BaLaMg4 [F-43m, no. 216] / DFT-r2SCAN / ΔE_hull 38 meV atom⁻¹ / energy of cohesion 2.22 eV/atom / D(EF) 0.81 per eV per atom / Sommerfeld constant without mass enhancement 11.46 mJ/(mol K²) / density 3.34 g cm⁻³
B20 manganese monogermanide (MnGe), at a pressure of 5 GPa / PBEsol+DMFT / electronic heat capacity coefficient 23.10 mJ/(mol K²); vs lab value: MnGe (P213) at ambient pressure: Sommerfeld coefficient = 16 mJ/(mol K²)
MgHfSn2 [R-3m, no. 166] / DFT-r2SCAN / ΔE_hull 143 meV atom⁻¹ / energy of cohesion 3.80 eV/atom / D(EF) 0.36 per eV per atom / Sommerfeld constant without mass enhancement 3.40 mJ/(mol K²) / density 8.06 g cm⁻³ / formation energy with SOC -0.151 eV/atom
Au3Zn5 [Cmmm] / DFT-r2SCAN / ΔE_hull 35 meV atom⁻¹ / energy of cohesion 2.37 eV/atom / D(EF) 0.23 per eV per atom / Sommerfeld constant without mass enhancement 4.40 mJ/(mol K²) / density 12.43 g cm⁻³ / formation energy with SOC -0.180 eV/atom
Mo2Co3Ag [P-6m2] / PBEsol+DMFT / electronic heat capacity coefficient 26.784 mJ/(mol K²)
SmRh [Pm-3m] / PBEsol+DMFT / electronic heat capacity coefficient 4.240 mJ/(mol K²)
Hf5Sn4 [P63/mcm] / DFT-r2SCAN / molar heat capacity at constant volume at 50 K 94.5 J/(mol K) / molar heat capacity at constant volume at 100 K 171.0 J/(mol K) / molar heat capacity at constant volume at 200 K 208.8 J/(mol K) / molar heat capacity at constant volume at 298 K 216.9 J/(mol K) / molar heat capacity at constant volume at 600 K 222.3 J/(mol K) / molar heat capacity at constant volume at 1000 K 224.1 J/(mol K)
2H-plumbous iodide (PbI2) / r2SCAN+rVV10 / lattice vibrational entropy at 50 K 48.3 J/(mol K) / lattice vibrational entropy at 100 K 92.1 J/(mol K) / lattice vibrational entropy at 200 K 141.6 J/(mol K) / lattice vibrational entropy at 298 K 171.3 J/(mol K) / lattice vibrational entropy at 600 K 223.2 J/(mol K) / lattice vibrational entropy at 1000 K 261.3 J/(mol K); vs lab value: standard entropy = 174.9 J/(mol K) (hexagonal, 298 K)
barium hexafluorostannate (BaSnF6) [R-3, no. 148] / DFT-r2SCAN / lattice vibrational entropy at 50 K 24.0 J/(mol K) / lattice vibrational entropy at 100 K 72.8 J/(mol K) / lattice vibrational entropy at 200 K 157.6 J/(mol K) / lattice vibrational entropy at 298 K 221.6 J/(mol K) / lattice vibrational entropy at 600 K 348.8 J/(mol K) / lattice vibrational entropy at 1000 K 448.0 J/(mol K)
FeSi-type ruthenium monosilicide (RuSi) [P2_13, no. 198] / DFT-r2SCAN / lattice vibrational entropy at 100 K 9.4 J/(mol K) / lattice vibrational entropy at 200 K 28.8 J/(mol K) / lattice vibrational entropy at 298 K 44.6 J/(mol K) / lattice vibrational entropy at 600 K 76.8 J/(mol K) / lattice vibrational entropy at 1000 K 101.6 J/(mol K)
Ti6InAl5 [Immm] / DFT-r2SCAN / ΔE_hull 5 meV atom⁻¹ / energy of cohesion 4.45 eV/atom / D(EF) 0.71 per eV per atom / Sommerfeld constant without mass enhancement 20.2 mJ/(mol K²) / density 4.49 g cm⁻³
AgZnAsS3 [Cc, no. 9] / DFT-r2SCAN / molar heat capacity at constant volume at 50 K 48.6 J/(mol K) / molar heat capacity at constant volume at 100 K 88.2 J/(mol K) / molar heat capacity at constant volume at 200 K 126.0 J/(mol K) / molar heat capacity at constant volume at 298 K 137.4 J/(mol K) / molar heat capacity at constant volume at 600 K 146.4 J/(mol K) / molar heat capacity at constant volume at 1000 K 148.2 J/(mol K)
La2NiGa10 [I4/mmm, no. 139], biaxial ε∥ = +3%, (100) plane / PBEsol+DMFT (remark: doubtful: the k-mesh, or the interpolation on it, may be too coarse) / electronic heat capacity coefficient 7.84 mJ/(mol K²)
Co2Pt2NiAl5 [Amm2, no. 38] / PBEsol+DMFT / electronic heat capacity coefficient 16.79 mJ/(mol K²)
SnBiP [C2/m] / r2SCAN+rVV10 / ΔE_hull 98 meV atom⁻¹ / energy of cohesion 3.13 eV/atom / D(EF) 0.41 per eV per atom / Sommerfeld constant without mass enhancement 2.88 mJ/(mol K²) / density 7.39 g cm⁻³ / formation energy with SOC 0.048 eV/atom
Ta0.58Y0.37Hf0.05O2.105 glass / r2SCAN+rVV10 (remark: a learned potential made the glass) / phonon entropy at 300 K 2.48 k_B per atom / zero-point energy (ZPE) 68.4 meV atom⁻¹
UCoC2 [P4/nmm, no. 129] / PBEsol, quasi-harmonic to first order, at constant pressure, with the electrons' part, if any / PBEsol specific heat at constant pressure at 300 K 80.0 J/(mol K)
MnFeAl [P4/nmm, no. 129] / PBEsol+DMFT / electronic heat capacity coefficient 26.355 mJ/(mol K²)
Hf2Mo3Si [P6_3/mmc, no. 194] / DFT-r2SCAN / ΔE_hull 88 meV atom⁻¹ / energy of cohesion 6.08 eV/atom / D(EF) 0.70 per eV per atom / Sommerfeld constant without mass enhancement 9.90 mJ/(mol K²) / density 10.85 g cm⁻³ / formation energy with SOC -0.367 eV/atom
TiCuAl2 [P4/mmm, no. 123] / PBEsol+DMFT / electronic heat capacity coefficient 4.812 mJ/(mol K²)
chalcopyrite BeSiP2 / DFT-r2SCAN / mean linear thermal expansivity at 300 K 3.959 10⁻⁶/K / macroscopic Grüneisen parameter at 300 K 0.639 / constant-pressure heat capacity (Cp) at 300 K 74.72 J/(mol K) / S(298.15 K) 64.72 J/(mol K)
SiAlOxNy glass (Si:Al = 62:38, O:N = 90:10) / r2SCAN+rVV10 (remark: a learned potential made the glass) / phonon entropy at 300 K 1.60 k_B per atom / zero-point energy (ZPE) 100 meV atom⁻¹
SrCd2As2 [P-3m1, no. 164] / r2SCAN+rVV10 / molar heat capacity at constant volume at 50 K 55.5 J/(mol K) / molar heat capacity at constant volume at 100 K 96.5 J/(mol K) / molar heat capacity at constant volume at 200 K 116.5 J/(mol K) / molar heat capacity at constant volume at 298 K 121.0 J/(mol K) / molar heat capacity at constant volume at 600 K 123.5 J/(mol K) / molar heat capacity at constant volume at 1000 K 124.5 J/(mol K)
Sr2Ir3CuSn4 [P-4m2, no. 115] / DFT-r2SCAN / ΔE_hull 45 meV atom⁻¹ / energy of cohesion 4.65 eV/atom / D(EF) 0.60 per eV per atom / Sommerfeld constant without mass enhancement 14.1 mJ/(mol K²) / density 9.56 g cm⁻³ / formation energy with SOC -0.447 eV/atom
Sc3IrGa3Ge2 [P-62m, no. 189] / DFT-r2SCAN / ΔE_hull 0.0 meV atom⁻¹ / energy of cohesion 4.79 eV/atom / D(EF) 0.24 per eV per atom / Sommerfeld constant without mass enhancement 5.22 mJ/(mol K²) / density 7.25 g cm⁻³ / formation energy with SOC -0.849 eV/atom
MgRu2Al2 [P4/mbm, no. 127] / DFT-r2SCAN / ΔE_hull 82 meV atom⁻¹ / energy of cohesion 4.79 eV/atom / D(EF) 0.30 per eV per atom / Sommerfeld constant without mass enhancement 3.60 mJ/(mol K²) / density 6.39 g cm⁻³
Sr3CaS4 [P4/mmm] / r2SCAN+rVV10 / lattice vibrational entropy at 50 K 20.8 J/(mol K) / lattice vibrational entropy at 100 K 80.8 J/(mol K) / lattice vibrational entropy at 200 K 186.4 J/(mol K) / lattice vibrational entropy at 298 K 258.4 J/(mol K) / lattice vibrational entropy at 600 K 393.6 J/(mol K) / lattice vibrational entropy at 1000 K 494.4 J/(mol K)
VGeSi [P3212] / DFT-r2SCAN / ΔE_hull 109 meV atom⁻¹ / energy of cohesion 4.67 eV/atom / D(EF) 0.44 per eV per atom / Sommerfeld constant without mass enhancement 3.15 mJ/(mol K²) / density 6.24 g cm⁻³
NiRu3Co2 [Amm2, no. 38] / PBEsol+DMFT / electronic heat capacity coefficient 36.348 mJ/(mol K²)
Sr4SnBiO [Cmcm, no. 63] / r2SCAN+rVV10 / ΔE_hull 97 meV atom⁻¹ / energy of cohesion 3.89 eV/atom / D(EF) 0.52 per eV per atom / Sommerfeld constant without mass enhancement 8.54 mJ/(mol K²) / density 5.29 g cm⁻³ / formation energy with SOC -1.512 eV/atom
NbCo3B2 [P6/mmm, no. 191] / DFT-r2SCAN / ΔE_hull 98 meV atom⁻¹ / energy of cohesion 5.82 eV/atom / D(EF) 0.44 per eV per atom / Sommerfeld constant without mass enhancement 6.18 mJ/(mol K²) / density 8.30 g cm⁻³
Ti6C5 [C2/m, no. 12], element: C / r2SCAN, harmonic, at constant volume / constant-volume heat capacity at 298 K (r2SCAN, harmonic approximation) 191 J/(mol K)